Reported measurements

Q: What volume of the unit cell has been measured for ErRhIn (P-62m, Z = 3)?
A: 185 Å³, or 20.55 Å³ per atom.

Task: give the experimental result for MnSb (P63/mmc, Z = 2, diffraction).
Answer: volume of the unit cell 85.68 Å³, or 21.42 Å³ per atom